First-principles data

Crystal, Symmetry, Theory, Result, experimental value
InGaF₆, R3̄, r²SCAN, formation enthalpy -2.86 eV atom⁻¹, -
YbAu3, Pmmn, GGA-PBEsol, volume per atom 18.9 Å^3/atom, volume = 18.70 Å³/atom (diffraction)
Ruddlesden–Popper Ba₃Zr₂O₇, -, "a calculation of effective masses (r2SCAN on HSE06's structure, without spin-orbit coupling)", "m*_e along the lightest axis 0.38 m_e; m*_DOS,e 1.12 m_e; vertical energy gap from the conduction band edge to the next band up 0.17 eV; smallest splitting between the lowest and next conduction bands near the conduction band minimum 0.12 eV; absolute CBM offset between spin channels 0.00 eV; mean hole effective mass m_h* 3.73 m_e", -
Sc₅AgIn₆, Immm, r²SCAN, In 5p PDOS per atom integrated over occupied states 2.4; centre of gravity of the occupied In 5p states with respect to the Fermi energy -2.64 eV, -